KLaTeS (R-3m) by HSE -> computed energy band gap 1.92 eV
CuZrGeP (P4/nmm) by r²SCAN -> computed energy band gap 0.00 eV
AuMg$_2$ (Pnma) by r²SCAN -> computed energy band gap 0.00 eV
In5P3As2 (Cm), +2.4% uniaxial strain along [010] by PBE0@PBE (remark: doubtful: a single step from semilocal orbitals may not be sound here) -> computed energy band gap 0.98 eV [experiment: In5P3As2 (alloy, F-43m): band gap = 0.93 eV (film, 4 K, photoluminescence)]
ordered Si$_{0.5}$Ge$_{0.5}$ (Pmma) by GFN1-xTB (tight binding) -> computed energy band gap 0.00 eV [experiment: Si0.5Ge0.5 (alloy, amorphous): optical gap = 1.45 eV (film, hydrogenated a-Si,Ge:H, about 50 at.% Ge, glow discharge, Tauc plot)]
MoP2 (P6/mmm) by rSCAN -> computed energy band gap 0.00 eV [experiment: MoP2 (orthorhombic Cmc21): band gap = 0 eV (metallic, no gap)]
lonsdaleite Si by GW (G0W0 from PBE) -> computed energy band gap 0.90 eV [experiment: band gap = 1.2 eV (4-layer polytype, optical transmission)]
NbS$_2$Br$_2$ (C2/m) by GGA-PBE -> computed energy band gap 1.52 eV